The first electron affinity is 0.32 eV for thallium (Tl), 0.36 eV for lead (Pb), 0.94 eV for bismuth (Bi) and 2.42 eV for astatine (At).